MS2 run on shandite Co3Sn2S2 finished: magnetic moment per atom = 0.14 μB/atom; vs expt.: net moment = 0.129 μB/atom (roughly, at 2 K, by SQUID magnetometry, on a single crystal)
r2SCAN meta-GGA run on MgB4 (Pnma) finished: magnetic moment per atom = 0.00 μB/atom
DFT (PBEsol) run on WCo2Pt (I-4m2), FM spin arrangement finished: magnetic moment per atom = 0.33 μB/atom
r2SCAN meta-GGA run on CaC2-type potassium superoxide finished: magnetic moment per atom = 0.03 μB/atom
r2SCAN meta-GGA run on Na3Mn2InS6 (P-1) finished: magnetic moment per atom = 0.00 μB/atom
r2SCAN meta-GGA run on LaY11 (P6/mmm) finished: magnetic moment per atom = 0.00 μB/atom
WC run on NaLiTiCrSe4 (P2/m) finished: magnetic moment per atom = 0.50 μB/atom
r2SCAN meta-GGA run on Hf3NiSi3 (C2/m) finished: magnetic moment per atom = 0.00 μB/atom
PBEsol+SOC run on ZrFe3Co2 (Imm2) finished: magnetic moment per atom = 1.58 μB/atom
HSE06 hybrid DFT run on USSe (Pnma) finished: magnetic moment per atom = 0.67 μB/atom; vs expt.: net moment = 0.363 μB/atom (at 2 K, by SQUID magnetometry, on a single crystal)
HSE06 hybrid DFT run on La2InN (Cmcm) finished: magnetic moment per atom = 0.00 μB/atom
r2SCAN meta-GGA run on La10Si8O3 (P6/mmm) finished: magnetic moment per atom = 0.00 μB/atom
r²SCAN+U run on Sr2FeO3Cl (P4/nmm) finished: magnetic moment per atom = 0.00 μB/atom
r²SCAN+rVV10 run on Cs2GaAlTe4 (C2/c) finished: magnetic moment per atom = 0.00 μB/atom
HSE06 hybrid DFT run on NiPtAu2 (P2/m) finished: magnetic moment per atom = 0.28 μB/atom
r²SCAN+rVV10 run on K3CeAc2S6 (C2/m) finished: magnetic moment per atom = 0.08 μB/atom